First-principles data

compound, symmetry, system, functional, remark, result, measured
Al23V4, P6_3/mmc, -, r²SCAN, -, vibrational entropy (50 K) 19 J/(mol K); vibrational entropy (100 K) 127 J/(mol K); vibrational entropy (200 K) 405 J/(mol K); vibrational entropy (298 K) 626 J/(mol K); vibrational entropy (600 K) 1066 J/(mol K); vibrational entropy (1000 K) 1404 J/(mol K), -
HgK6O2, P-31m, -, r2SCAN+rVV10, -, energy above hull 74 meV/atom; cohesive energy 2.12 eV/atom; states at Fermi level 0.36 per eV per atom; unenhanced Sommerfeld coefficient 7.56 mJ/(mol K²); density 2.43 g/cm³; formation energy with spin-orbit coupling -0.801 eV/atom, -
Ca3MgTe4, Cmmm, -, "r2SCAN+rVV10, harmonic, at constant volume", -, harmonic heat capacity at 298 K by r2SCAN 192.8 J/(mol K), -
FeMn3Ti2, R-3m, -, PBEsol+DMFT, -, electronic heat capacity coefficient γ 39.390 mJ/(mol K²), -
CrMo2O6V, R3, -, r2SCAN+U, -, isochoric heat capacity (50 K) 15 J/(mol K); isochoric heat capacity (100 K) 60 J/(mol K); isochoric heat capacity (200 K) 142 J/(mol K); isochoric heat capacity (298 K) 187 J/(mol K); isochoric heat capacity (600 K) 231 J/(mol K); isochoric heat capacity (1000 K) 242 J/(mol K), -
Ag6IrPdRu, Imm2, -, PBEsol+DMFT, -, electronic heat capacity coefficient γ 52.938 mJ/(mol K²), -
AsMnSe4, C2/m, -, r2SCAN+rVV10, -, isochoric heat capacity (50 K) 46.2 J/(mol K); isochoric heat capacity (100 K) 99.6 J/(mol K); isochoric heat capacity (200 K) 133.2 J/(mol K); isochoric heat capacity (298 K) 142.2 J/(mol K); isochoric heat capacity (600 K) 147.6 J/(mol K); isochoric heat capacity (1000 K) 148.8 J/(mol K), -
La3Cu3Al, Cmcm, -, r²SCAN, -, energy above hull 2 meV/atom; cohesive energy 4.13 eV/atom; states at Fermi level 0.83 per eV per atom; unenhanced Sommerfeld coefficient 13.72 mJ/(mol K²); density 6.52 g/cm³, -
O5Sc2Ti, Cmc2_1, -, r²SCAN, -, vibrational entropy (50 K) 4.0 J/(mol K); vibrational entropy (100 K) 23.2 J/(mol K); vibrational entropy (200 K) 78.4 J/(mol K); vibrational entropy (298 K) 131.2 J/(mol K); vibrational entropy (600 K) 248.8 J/(mol K); vibrational entropy (1000 K) 345.6 J/(mol K), -
HfO5Y2, Pnma, -, r²SCAN, -, vibrational entropy (50 K) 13.6 J/(mol K); vibrational entropy (100 K) 46.4 J/(mol K); vibrational entropy (200 K) 116.0 J/(mol K); vibrational entropy (298 K) 173.6 J/(mol K); vibrational entropy (600 K) 296.0 J/(mol K); vibrational entropy (1000 K) 393.6 J/(mol K), -
GeSe4Zn2, I-42m, -, r²SCAN, -, vibrational entropy (50 K) 34.3 J/(mol K); vibrational entropy (100 K) 94.5 J/(mol K); vibrational entropy (200 K) 189.7 J/(mol K); vibrational entropy (298 K) 253.4 J/(mol K); vibrational entropy (600 K) 371.7 J/(mol K); vibrational entropy (1000 K) 459.9 J/(mol K), -
ScY2Zn, P4mm, -, r²SCAN, -, energy above hull 58 meV/atom; cohesive energy 3.59 eV/atom; states at Fermi level 0.88 per eV per atom; unenhanced Sommerfeld coefficient 8.28 mJ/(mol K²); density 4.62 g/cm³, -
KMoBr6, R-3m, -, PBEsol+DMFT, -, electronic heat capacity coefficient γ 54.032 mJ/(mol K²), -
PbTi3, Pm-3m, -, PBEsol+DMFT, -, electronic heat capacity coefficient γ 20.192 mJ/(mol K²), -
MgOSc2, R3m, -, r²SCAN, -, energy above hull 92 meV/atom; cohesive energy 4.70 eV/atom; states at Fermi level 0.49 per eV per atom; unenhanced Sommerfeld coefficient 4.64 mJ/(mol K²); density 3.11 g/cm³, -
PdSe2, Pa-3, -, PBEsol+DMFT, -, electronic heat capacity coefficient γ 5.028 mJ/(mol K²), -
VGeAs, I4mm, on the lattice of NbGeAs, PBEsol+DMFT, -, electronic heat capacity coefficient γ 7.665 mJ/(mol K²), -
Te (tellurium), P3_121, at a pressure of 2 GPa, r²SCAN, -, lowest optical phonon at the zone centre (negative if imaginary) 88.43 cm⁻¹; mean linear thermal expansion coefficient at 300 K 14.15 10⁻⁶/K; mean Grüneisen parameter at 300 K 1.042; heat capacity at constant pressure at 300 K 24.81 J/(mol K); entropy at 298.15 K 48.13 J/(mol K), "Te (A8, P3121) at ambient pressure: linear thermal expansion coefficient = 16.8 10⁻⁶/K (313 K); Te (P3121) at ambient pressure: Grüneisen parameter = 1.28 (thermodynamic), heat capacity = 25.1 J/(mol K) (293 K), standard entropy = 49.7 J/(mol K) (298.15 K, evaluated compilation)"
orthorhombic MgSiN2, Pna21, -, r²SCAN, -, vibrational entropy (50 K) 0.8 J/(mol K); vibrational entropy (100 K) 5.2 J/(mol K); vibrational entropy (200 K) 23.2 J/(mol K); vibrational entropy (298 K) 43.2 J/(mol K); vibrational entropy (600 K) 95.6 J/(mol K); vibrational entropy (1000 K) 141.6 J/(mol K), -
PdTeS, C2/m, -, r²SCAN, -, energy above hull 38 meV/atom; cohesive energy 3.41 eV/atom; states at Fermi level 0.32 per eV per atom; unenhanced Sommerfeld coefficient 2.25 mJ/(mol K²); density 6.52 g/cm³; formation energy with spin-orbit coupling -0.297 eV/atom, -
AuBe12, I4/mmm, -, r²SCAN, -, energy above hull 128 meV/atom; cohesive energy 3.68 eV/atom; states at Fermi level 0.23 per eV per atom; unenhanced Sommerfeld coefficient 7.0 mJ/(mol K²); density 4.44 g/cm³; formation energy with spin-orbit coupling 0.080 eV/atom, -
PtTiZn, Cmcm, -, PBEsol+DMFT, -, electronic heat capacity coefficient γ 4.122 mJ/(mol K²), -
glassy Ge47Se28Te25, -, -, r2SCAN+rVV10, a learned potential made the glass, vibrational entropy at 300 K 5.15 k_B per atom; zero-point energy 23.6 meV/atom, -
FeLa2SnY, P4/mmm, -, r²SCAN, -, energy above hull 185 meV/atom; cohesive energy 4.26 eV/atom; states at Fermi level 0.56 per eV per atom; unenhanced Sommerfeld coefficient 6.65 mJ/(mol K²); density 6.52 g/cm³; formation energy with spin-orbit coupling -0.277 eV/atom, -
Sc4FeIn3, P4/mmm, -, PBEsol+DMFT, -, electronic heat capacity coefficient γ 21.896 mJ/(mol K²), -
Al4InN5, I-4, -, PET-OMAD-S (machine-learned potential), -, lowest optical phonon at the zone centre (negative if imaginary) 190.2 cm⁻¹; mean linear thermal expansion coefficient at 300 K 3.333 10⁻⁶/K; mean Grüneisen parameter at 300 K 0.760; heat capacity at constant pressure at 300 K 163.7 J/(mol K); entropy at 298.15 K 129.3 J/(mol K), -
NbW, P4/nmm, -, PBEsol+DMFT, -, electronic heat capacity coefficient γ 2.960 mJ/(mol K²), -
BiPd7Sb2, I4/mmm, -, r²SCAN, -, energy above hull 71 meV/atom; cohesive energy 3.94 eV/atom; states at Fermi level 0.58 per eV per atom; unenhanced Sommerfeld coefficient 13.7 mJ/(mol K²); density 10.75 g/cm³; formation energy with spin-orbit coupling -0.305 eV/atom, -
Au2Ni4Pt, Cmmm, -, PBEsol+DMFT, -, electronic heat capacity coefficient γ 65.170 mJ/(mol K²), -
U2AsON, P3m1, -, r²SCAN, -, energy above hull 7 meV/atom; cohesive energy 6.41 eV/atom; states at Fermi level 0.35 per eV per atom; unenhanced Sommerfeld coefficient 4.10 mJ/(mol K²); density 10.85 g/cm³; formation energy with spin-orbit coupling -2.155 eV/atom, -
α-As2BaZn2, -, -, r²SCAN, -, vibrational entropy (50 K) 26.0 J/(mol K); vibrational entropy (100 K) 76.0 J/(mol K); vibrational entropy (200 K) 148.5 J/(mol K); vibrational entropy (298 K) 195.5 J/(mol K); vibrational entropy (600 K) 281.0 J/(mol K); vibrational entropy (1000 K) 344.5 J/(mol K), -
Mn7N2Zn, P4/mmm, -, r²SCAN, -, energy above hull 0.0 meV/atom; cohesive energy 3.72 eV/atom; states at Fermi level 0.24 per eV per atom; unenhanced Sommerfeld coefficient 5.7 mJ/(mol K²); density 6.54 g/cm³, -